Compound  Symmetry  Theory  Result  measured
Li3YI6  C2  r2SCAN+rVV10  stiffness coefficient c46 -1.0 GPa  -
RbLuP₂O₇  P2₁/c, No. 14  DFT-r2SCAN  stiffness coefficient c46 -1.6 GPa  -
Ba₂PtO₄  I4₁/acd, No. 142  DFT-r2SCAN  stiffness coefficient c11 201 GPa; stiffness coefficient c12 94.9 GPa; stiffness coefficient c13 73.9 GPa; stiffness coefficient c33 169 GPa; stiffness coefficient c44 12.2 GPa; stiffness coefficient c66 79.5 GPa  -
NiInO₃  R3c, No. 161  r2SCAN+U  stiffness coefficient c11 294 GPa; stiffness coefficient c12 158 GPa; stiffness coefficient c13 106 GPa; stiffness coefficient c33 197 GPa; stiffness coefficient c44 68.4 GPa; stiffness coefficient c14 -3.4 GPa  -
BaGaAlO₄  C2, No. 5  DFT-r2SCAN  stiffness coefficient c44 50.0 GPa; stiffness coefficient c55 47.9 GPa; stiffness coefficient c66 31.9 GPa; stiffness coefficient c15 15.4 GPa; stiffness coefficient c25 -2.9 GPa; stiffness coefficient c35 6.1 GPa  -
Zr6Ni16Ge7  Fm-3m  DFT-r2SCAN  stiffness coefficient c11 315 GPa; stiffness coefficient c12 127 GPa; stiffness coefficient c44 89.0 GPa  -
MnFe(PO4)2  Pmc21  r2SCAN+U and HSE06  stiffness coefficient c11 172 GPa; stiffness coefficient c12 9.1 GPa; stiffness coefficient c13 -2.8 GPa; stiffness coefficient c22 123 GPa; stiffness coefficient c23 37.4 GPa; stiffness coefficient c33 149 GPa  -
KAlSi₃O₈  P1̄, No. 2  DFT-r2SCAN  stiffness coefficient c45 6.3 GPa; stiffness coefficient c46 -1.9 GPa; stiffness coefficient c56 -1.9 GPa  -
YCo₂Al₅  Immm, No. 71  DFT-r2SCAN  stiffness coefficient c11 164 GPa; stiffness coefficient c12 75.4 GPa; stiffness coefficient c13 67.3 GPa; stiffness coefficient c22 193 GPa; stiffness coefficient c23 89.1 GPa; stiffness coefficient c33 150 GPa  -
BaY₄Si₅O₁₇  P2₁/m, No. 11  DFT-r2SCAN  stiffness coefficient c44 44.2 GPa; stiffness coefficient c55 62.3 GPa; stiffness coefficient c66 63.3 GPa; stiffness coefficient c15 10.5 GPa; stiffness coefficient c25 19.1 GPa; stiffness coefficient c35 -16.8 GPa  -
CoSn(SO₄)₂  P1̄, No. 2  r2SCAN+U  stiffness coefficient c44 34.8 GPa; stiffness coefficient c55 30.0 GPa; stiffness coefficient c66 34.3 GPa; stiffness coefficient c14 -0.5 GPa; stiffness coefficient c15 13.4 GPa; stiffness coefficient c16 -11.8 GPa  -
W2NCl8  P-1  r2SCAN+U+rVV10  stiffness coefficient c24 2.0 GPa; stiffness coefficient c25 -1.7 GPa; stiffness coefficient c26 -3.7 GPa; stiffness coefficient c34 -5.0 GPa; stiffness coefficient c35 -3.5 GPa; stiffness coefficient c36 1.3 GPa  -
hcp Tl  -  DFT-r2SCAN  stiffness coefficient c11 36.0 GPa; stiffness coefficient c12 29.9 GPa; stiffness coefficient c13 26.7 GPa; stiffness coefficient c33 52.0 GPa; stiffness coefficient c44 7.3 GPa  C11 = 40.8 GPa (single crystal, 300 K, ultrasonic pulse-echo), C12 = 35.4 GPa (hexagonal, single crystal, 298 K, adiabatic), C13 = 29 GPa (single crystal, 300 K, ultrasonic pulse-echo), C33 = 52.8 GPa (hexagonal, single crystal, 298 K, adiabatic), C44 = 7.3 GPa (hexagonal, single crystal, 298 K)
CaZn  Pnma, No. 62  DFT-r2SCAN  stiffness coefficient c44 19.1 GPa; stiffness coefficient c55 12.1 GPa; stiffness coefficient c66 27.0 GPa  -
SnF4  I4/mmm  r2SCAN+rVV10  stiffness coefficient c11 321 GPa; stiffness coefficient c12 3.9 GPa; stiffness coefficient c13 3.1 GPa; stiffness coefficient c33 60.6 GPa; stiffness coefficient c44 23.4 GPa; stiffness coefficient c66 19.7 GPa  -
PdTe₂Se₄  Cmmm, No. 65  r2SCAN+rVV10  stiffness coefficient c44 4.5 GPa; stiffness coefficient c55 28.6 GPa; stiffness coefficient c66 7.4 GPa  -